Computed values

In4Ga3Sb3As4 in R3m, No. 160
functional: MS1
remark: doubtful: it includes the strain energy of another functional's geometry
E_f: -0.2 eV atom⁻¹

K4TlCl5 in I4/m, No. 87
functional: r2SCAN+rVV10
E_f: -2.1 eV atom⁻¹

β-Si3N4, +2% uniaxial strain along [0001]
functional: PBEsol
remark: without LO-TO splitting
top zone-centre optical mode: 1023 1/cm
expt.: unstrained Si3N4 (P63/m): highest zone-centre phonon 1047 cm⁻¹ (Raman)

HgZn2Al3 in P-3m1, No. 164
functional: r2SCAN
density: 6.79 g/cm³
energy of cohesion: 2.26 eV atom⁻¹
density of states at the Fermi energy: 0.311 per eV per atom

Y2Ru2O7 in Fd-3m
functional: r2SCAN
one-dimensional rms displacement of Y atoms at 0 K: 0.037 Å
one-dimensional rms displacement of Ru atoms at 0 K: 0.029 Å
one-dimensional rms displacement of O atoms at 0 K: 0.053 Å

Zn5S2Se3 in Imm2, No. 44, -2.4% uniaxial strain along [010]
functional: PBEsol
minimum optical phonon frequency ω_min at the Γ point (imaginary modes negative): 51.95 1/cm
mean clamped-ion dielectric constant: 6.876
n_∞ (orientational average): 2.622

Mg8RhSn2 in Immm, No. 71
functional: r2SCAN
ε_1 at 633 nm: -2.4
imaginary part of the dielectric function at 633 nm: 36

O1-NiO2 in P-3m1, No. 164
functional: r2SCAN+U
total magnetic moment per atom: 0.0 μ_B/atom